Task: estimate the r2SCAN meta-GGA result for GdPt5 [P6/mmm, #191].
Answer: ρ_calc 17.28 g/cm^3, signed distance to the hull of all other phases (positive above) -63 meV/atom, cohesion energy 6.14 eV/atom and total DOS at the Fermi energy 0.67 per eV per atom

Task: estimate the DFT (PBEsol) result for CsAu3Te2 [P-3m1].
Answer: lowest optical phonon frequency at Γ (imaginary shown as negative) 10.62 cm-1, mean clamped-ion dielectric constant 7.526 and isotropically averaged refractive index n(λ → ∞) 2.743

Q: What does DFT (PBEsol) give for ordered Sr0.5Ca0.5F2 [P4/mmm, #123] (compare: mixture)?
A: The volume V from the PBE functional revised for solids (PBEsol) is 14.58 Å^3/atom and the energy of formation ΔEf (GGA-PBEsol) is -3.940 eV/atom.

Task: estimate the DFT (PBEsol) result for delafossite LaCuO2 [R-3m, #166].
Answer: lowest optical phonon frequency at Γ (imaginary shown as negative) 112.8 cm-1, lattice thermal conductivity (κxx + κyy + κzz)/3 at 300 K 14.36 W/(m·K), lattice contribution to the thermal conductivity normal to the c axis at 300 K 12.78 W/(m·K), lattice thermal conductivity κL along c at 300 K 17.52 W/(m·K) and average lattice thermal conductivity of the isotopically pure crystal at 300 K 14.43 W/(m·K)

Task: estimate the MACE-MPA-0+D3(BJ) (machine-learned potential) result for a two-dimensional structure of Hf2ZrSe6 [P-31m, #162] (1-layer-thick film).
Answer: cleaving energy 0.43 J/m2

Q: What does r2SCAN meta-GGA give for Li5Ta5W3O24 [R3, #146]?
A: The high-frequency relative permittivity is 4.93, the min. optical phonon freq. (Γ point) is 64 cm-1, the highest Γ-point phonon frequency including LO–TO splitting is 979 cm-1 and the average frequency ω_avg of the polar lattice vibrations is 175 cm-1.

Task: estimate the DFT (PBEsol) result for WP [P-6m2, #187].
Answer: Debye temperature ΘD from the average sound velocity 473.2 K
When WP (Pnma) is measured, the Debye temperature is 472 K (single crystal, calorimetric, low-temperature specific heat).

Task: estimate the DFT (PBEsol) result for Nb2SnC MAX phase.
Answer: αK_T (PBEsol, 300 K) 3.61 MPa/K and abs(mean αL) (PBEsol, 300 K) 6.9 10⁻⁶/K

Task: estimate the PBEsol+SOC result for beta-tin Si [I4_1/amd, #141].
Answer: density of states within about 0.2 eV of the Fermi energy 0.353 states/eV per atom and average Fermi velocity 12.82 10⁵ m/s

Task: estimate the WC result for C54 TiSi2 [Fddd, #70] (under 12 GPa pressure).
Answer: density of states within about 0.2 eV of the Fermi energy 0.348 states/eV per atom

Q: What does DFT (PBEsol) give for wurtzite GaN [P6_3mc, #186]?
A: The lowest optical phonon frequency at Γ (imaginary shown as negative) is 137.9 cm-1, the lattice thermal conductivity (κxx + κyy + κzz)/3 at 300 K is 221.8 W/(m·K), the lattice contribution to the thermal conductivity normal to the c axis at 300 K is 225.0 W/(m·K), the lattice thermal conductivity κL along c at 300 K is 215.4 W/(m·K) and the average lattice thermal conductivity of the isotopically pure crystal at 300 K is 299.9 W/(m·K).
Experimentally, GaN (P63mc) has a thermal conductivity of 2.25 W/(cm K) (wurtzite, 300 K), a thermal conductivity of 2 W/(cm K) (single crystal, 1e+18 carriers per cm³, in the basal plane, 298 K, n-type, laser flash) and a thermal conductivity of 225 W/(m K) (wurtzite, along c, low defect density, natural isotopes).

Task: estimate the r²SCAN+rVV10 result for NiTa4Te4 [P4/mcc, #124].
Answer: enthalpy of formation -0.37 eV/atom

Task: estimate the PBE+D3(BJ) result for a two-dimensional structure of GeSSe [P3m1, #156] (3 ML).
Answer: cleaving energy 0.39 J/m2

Q: What does HSE06 hybrid DFT give for Lu4Hf3N4S6 [Pm, #6]?
A: The theoretical direct band gap is 1.95 eV and the ρ_calc is 7.88 g/cm^3.

Task: estimate the DFT (PBE) result for SiC [Pbca, #61].
Answer: ρ_calc 3.04 g/cm^3, signed distance to the hull of all other phases (positive above) 87 meV/atom and cohesion energy 6.33 eV/atom
Measurements on SiC (phase not stated) find a cohesive energy of 1230 kJ/mol (enthalpy of atomization). Measurements on SiC (α (6H), P63mc) find a density of 3.2 g/cm³.

Task: estimate the r²SCAN+rVV10 result for RbAgAu2Te2 [Cmme, #67].
Answer: ρ_calc 7.78 g/cm^3 and cohesion energy 3.15 eV/atom

Q: What does DFT (PBE) give for LaB2 [P6/mmm]?
A: The ρ_calc is 6.47 g/cm^3, the signed distance to the hull of all other phases (positive above) is 256 meV/atom, the cohesion energy is 5.79 eV/atom and the total DOS at the Fermi energy is 0.64 per eV per atom.

Task: estimate the r2SCAN meta-GGA result for Li4RhH4 [I4/m, #87].
Answer: phonon-limited resistivity at 300 K along the most conductive direction (r2SCAN) 9.95 uOhm cm

Task: estimate the DFT (PBEsol) result for PtTlBi [F-43m, #216].
Answer: volume 24.7 Å^3/atom

Q: What does r²SCAN, with polar phonons by Feynman's polaron give for Li2HfN2 [P-3m1, #164]?
A: The m_pol* (large hole polaron) is 0.796 mₑ.

Task: estimate the DFT (PBEsol) result for K2PdC2 [P-3m1, #164] (+1% axial strain in the [0001] direction).
Answer: volume 23.6 Å^3/atom

Q: What does DFT (PBE) give for NdHfN2 [Fd-3m, #227]?
A: The enthalpy of formation is -1.53 eV/atom.

Q: What does HSE06 hybrid DFT give for Cs2PtN2 [Immm, #71]?
A: The theoretical direct band gap is 1.89 eV.

Task: estimate the HSE06 hybrid DFT result for FePdF5 [C2/c, #15].
Answer: theoretical direct band gap 3.41 eV